- Cd2(HF2)(PF6)F2 (space group No. 2): r²SCAN electron density of states mass 0.54 m_e, effective density of conduction states at 300 K 1e+19 per cm³, distance to the next conduction band 2.36 eV, hole mass 6.9 m_e, hole density of states mass 14 m_e, effective density of valence states at 300 K 1.2e+21 per cm³
- ML MoSSe (S side down) supported on TiC(100): r2SCAN+rVV10 unrelaxed work of separation 0.482 J/m², spacing 3.005 Å, work function of the contact 4.668 eV, change of vacuum level on adding the sheet -0.623 eV
- C9H8O4S (space group P-1), O vacancy, site 2i at 0.24 0.61 0.89: r2SCAN+rVV10 with HSE06 band edges unpaired electrons (charge 0) 0.00, unpaired electrons (charge -1) 1
- high-pressure spodumene (LiAlSi2O6): r²SCAN field gradient Vzz (Li) 0.086 ×10²¹ V/m², field gradient's asymmetry (Li) 0.59, quadrupole coupling size (Li) 0.083 MHz, highest NQR line (Li) 0.044 MHz, field gradient Vzz (Al) -0.50 ×10²¹ V/m², field gradient's asymmetry (Al) 0.68
- Ca2CuFeO3S (space group P4/nmm), (100) surface, ending in Ca2CuFeO3S over Ca2CuFeO3S: r²SCAN surface energy 0.95 J/m²
- C16H13N3O (space group Pc): r2SCAN+SOC valence spin splitting 0.00 meV, conduction spin splitting 0.00 meV
- indium digermanate (In2Ge2O7) (space group No. 227), p-type transport: HSE06+SOC highest power factor over relaxation time (300 K) 33 ×10¹⁰ W/(m K² s), highest power factor over relaxation time (600 K) 39 ×10¹⁰ W/(m K² s), highest power factor over relaxation time (900 K) 38 ×10¹⁰ W/(m K² s)
- AgIBr2 (space group C2/m): r2SCAN+rVV10 shifted to the HSE06 gap onset of direct absorption at 10 per μm 2.35 eV, efficiency of an ideal solar cell 0.5 μm thick by direct absorption 23.1 %
- C (space group P6/mmm): r2SCAN+rVV10 unscreened plasma energy of free electrons 1.93 eV, least unscreened plasma energy over polarisations 0.61 eV, lowest plasmon 7.03 eV, sunlight absorbed by an opaque piece 75 %, daylight through a 10 nm film 59 %, width of hyperbolic range 0.00 eV
- La3SiO2N3 (space group No. 42): r²SCAN powder d 2.36 pm/V, largest d with pump and harmonic polarised alike 5.02 pm/V, Miller ratio 0.016 pm/V
- Tl3IBr2 (space group No. 164): r2SCAN+rVV10 electron density of states mass 0.66 m_e, effective density of conduction states at 300 K 1.4e+19 per cm³, distance to the next conduction band 1.58 eV, hole mass 0.42 m_e, hole density of states mass 0.83 m_e, effective density of valence states at 300 K 1.9e+19 per cm³
- MgAuO2 (space group Cmmm), at 300 K: r²SCAN lattice thermal conductivity within one 100 nm grain (a) 9.3 W/(m K), lattice thermal conductivity within one 100 nm grain (b) 5.1 W/(m K), lattice thermal conductivity within one 100 nm grain (c) 14 W/(m K)
- Sc6Au4AlIn (space group No. 139): PET-OMat-S (machine-learned potential) energy of formation -0.69 eV per atom
- aluminium niobate (AlNbO4) (space group No. 109), strained +0.75% in shear between [001] and [100]: GGA-PBEsol lowest optical phonon at the zone centre (negative if imaginary) 65.58 cm⁻¹
- Ta2NiTe6 (space group No. 12): r2SCAN+rVV10 mean Bader basin volume (Ni) 15.4 Å³, mean Bader basin volume (Ta) 15.4 Å³, mean Bader basin volume (Te) 33.0 Å³
- Ca3Mg2Ga (space group No. 65): r²SCAN width of hyperbolic range 0.00 eV, mean interband ε2 from 800 to 2500 nm 32
- alpha-yttrium sulfide fluoride (space group No. 129), (100) facet, film 3.7 angstroms in thickness: r²SCAN surface energy 0.52 J/m²
- ZB indium(III) arsenide, P_In defect: r2SCAN+rVV10 with HSE06 band edges (remark: further charges may be stable) transition level above valence band (+2/+1) 0.37 eV, transition level below conduction band (+2/+1) 0.06 eV
- tetragonal AlInAs2(100) [zincblende (110)]/tetragonal CuInSe2(110) heterointerface: r2SCAN+rVV10 with dielectric-dependent hybrid r2SCAN band edges (remark: not checked against measurements) valence offset (film less substrate) 0.08 eV, conduction offset (film less substrate) 0.90 eV
- BaPtAl4Ge2 (space group No. 166): r²SCAN electrons per atom (filled shells, Ge 4s) 1.4, band centre from the Fermi level (filled shells, Ge 4s) -8.21 eV, electrons per atom (filled shells, Ge 4p) 3.4, band centre from the Fermi level (filled shells, Ge 4p) -2.33 eV
- Ca19In8N7 (space group No. 225): r²SCAN volume 23.2 Å³ per atom
- CuAs3O8 (space group No. 12): r²SCAN (remark: has imaginary modes) most imaginary phonon frequency -66 cm-1
- SrLaAgTe2S (space group No. 63), n-type conduction: HSE06+SOC highest power factor over relaxation time (300 K) 3.4 ×10¹⁰ W/(m K² s), highest power factor over relaxation time (600 K) 10 ×10¹⁰ W/(m K² s), highest power factor over relaxation time (900 K) 20 ×10¹⁰ W/(m K² s)
- InScAl3Sb5 (space group No. 44): GGA-PBEsol volume 31.3 Å³ per atom
- Y2Cr2O7 (space group No. 88): r2SCAN+U bulk modulus 209 GPa
- inverse trirutile Cr2WO6 (space group No. 136): HSE06 net moment 0.00 μB per atom
- monazite-type BiPO4 (space group P21/c), O vacancy, site 4e at 0.41 0.2 0.12, in the growth that favours it most: r2SCAN with HSE06 band edges (remark: further charges may be stable) formation energy with Fermi level at valence band top (charge +2) -4.90 eV, formation energy with Fermi level at valence band top (charge +1) -1.25 eV, formation energy with Fermi level at valence band top (charge 0) 1.43 eV
- Y4Co3Cu (space group No. 25): r²SCAN elastic constant (C44) 28.7 GPa, elastic constant (C55) 27.8 GPa, elastic constant (C66) 30.4 GPa
- zinc-blende beryllium polonide (space group No. 216): r²SCAN mean phonon frequency (Be) 409 cm-1, mean phonon frequency (Po) 85 cm-1
- tantalum orthoborate (TaBO4) (space group No. 141), n-type conduction: HSE06+SOC highest power factor over relaxation time (300 K) 29 ×10¹⁰ W/(m K² s), highest power factor over relaxation time (600 K) 40 ×10¹⁰ W/(m K² s), highest power factor over relaxation time (900 K) 43 ×10¹⁰ W/(m K² s)
- Bi2Pd (space group No. 225): PET-MAD-S 1.6 (machine-learned potential) volume 26.9 Å³ per atom [measured: Bi2Pd (I4/mmm): volume 24.46 Å³/atom (diffraction)]
- Fr2KScI6 (space group Fm-3m): r2SCAN+rVV10 mean Bader basin volume (Fr) 50.0 Å³, mean Bader basin volume (K) 19.9 Å³, mean Bader basin volume (Sc) 11.2 Å³, mean Bader basin volume (I) 54.7 Å³